| Compound | Symmetry | System | Theory | Remark | ε(0) | measured |
|---|---|---|---|---|---|---|
| calcium metastannate | C2/m | - | r²SCAN | - | 12 | CaSnO3 (perovskite, Pnma): static permittivity 14 (ceramic, 293 K, at 1 MHz) |
| NaLiMg2B2N4 | C222 | - | r²SCAN | - | 5 | - |
| Au2La2OS5 | P1 | - | PBEsol | doubtful | 18 | - |
| pyrite-type silicon(IV) oxide | - | pressure: 3 GPa | AM05 | - | 14 | SiO2 (amorphous, vitreous silica) at ambient pressure: static permittivity 3.8 (293 K) |
| Ag3AlGa2O6 | C2/m | fixed Na3AlGa2O6 cell | r²SCAN | - | 15 | - |
| FeO6Y3 | Cmc21 | - | r2SCAN+U and HSE06 | - | 14 | - |
| BaF12Ta2 | P1 | - | r²SCAN | - | 6 | - |
| Br6CdRb4 | R-3c | - | r2SCAN and r2SCAN+rVV10 | - | 6 | - |
| O6PtSSr | P312 | - | r2SCAN+D3(BJ)-ATM | - | 9 | - |
| MgCu2SiSe4 | Pmn21 | +6.75% shear strain between [010] and [100] | r²SCAN | doubtful | 9 | - |
| CaO3Tc | Pnma | - | r2SCAN and HSE06 | - | 21 | - |
| BaOTeZn | P63mc | - | r2SCAN and r2SCAN+rVV10 | - | 12 | - |
| ordered Mg0.5Hg0.5Se | Pmn21 | - | r2SCAN and r2SCAN+rVV10 | - | 12 | - |
| ordered Sr0.5Ca0.5As | P-62m | - | r2SCAN and r2SCAN+rVV10 | - | 12 | - |
| GdMgNaO6W | P21 | - | r2SCAN and HSE06 | - | 16 | - |
| CaCsH4Rb | I4mm | - | r²SCAN | - | 8 | - |
| CaMgO7Si2Sr | P21 | - | r²SCAN | - | 9 | - |
| Se4Tl3V | I-43m | - | r²SCAN | - | 22 | - |
| WZ indium monophosphide | - | (11-20) biaxial strain, ε = -1.6% | PBEsol | doubtful | 14 | unstrained InP (F-43m): static permittivity 12.5 (300 K, semi-insulating, microwave transmission interference) |
| ScSe3Y | P21/m | - | PBEsol | doubtful | 18 | - |
| BaCa2Ge3O9 | P-1 | - | r²SCAN | - | 11 | - |
| elpasolite BiCs2F6Na | - | - | r²SCAN | - | 9 | - |
| IrO6ScSr3 | R-3c | - | r²SCAN | - | 13 | - |
| O5SeW | Cc | - | r²SCAN | - | 30 | - |
| NiO6SrTe | P312 | +3.6% (0001) biaxial strain, out-of-plane dimension fixed | r²SCAN | - | 11 | - |
| PtRb2Se2 | Immm | - | r2SCAN and r2SCAN+rVV10 | - | 8 | - |
| Ba2La2ZnW2O12 | R-3 | - | r²SCAN | - | 27 | static permittivity 21.6 (polycrystal, 98% dense, Hakki-Coleman microwave resonator) |
| ordered Al0.25In0.75P | P-43m | [111] axis strained uniaxially by -3% | r²SCAN | - | 12 | - |
| CaHNaO4Si | P21 | - | r²SCAN | - | 9 | - |
| AgLaO3 | Pbcm | - | r²SCAN | - | 14 | - |
| ordered In0.5Ga0.5Se | P-1 | - | r²SCAN | - | 25 | - |
| ordered KBa0.5Sr0.5I3 | R3 | (0001) biaxial strain, ε = -1% | r²SCAN | - | 6 | - |